First-principles data

r2SCAN + SOC run on NbVFe4 in F-43m finished: Nb orbital magnetic moment (spin quantization axis along a) = -0.028 Bohr magnetons, V orbital magnetic moment (spin quantization axis along a) = -0.067 Bohr magnetons, Fe orbital magnetic moment (spin quantization axis along a) = 0.054 Bohr magnetons
DD-RSH-CAM run on B3 magnesium telluride finished: calculated minimum direct band gap = 3.620 eV [experimental value: band gap = 3.67 eV (2 K)]
r2SCAN+rVV10 run on C4H4N6S2 in C2/c finished: number of 3p electrons per sulfur atom in filled states = 3.9, centroid of the occupied S 3p PDOS (E_VBM = 0) = -2.11 eV
r2SCAN + SOC run on TlPb2InF8 in P2/m finished: valence-band spin splitting Δv = 0.00 meV, coefficient α of the SOC-induced valence-band spin splitting = 0.00 eV Å, spin-splitting energy ΔE (CB) = 0.00 meV, spin-splitting coefficient αCB = 0.00 eV Å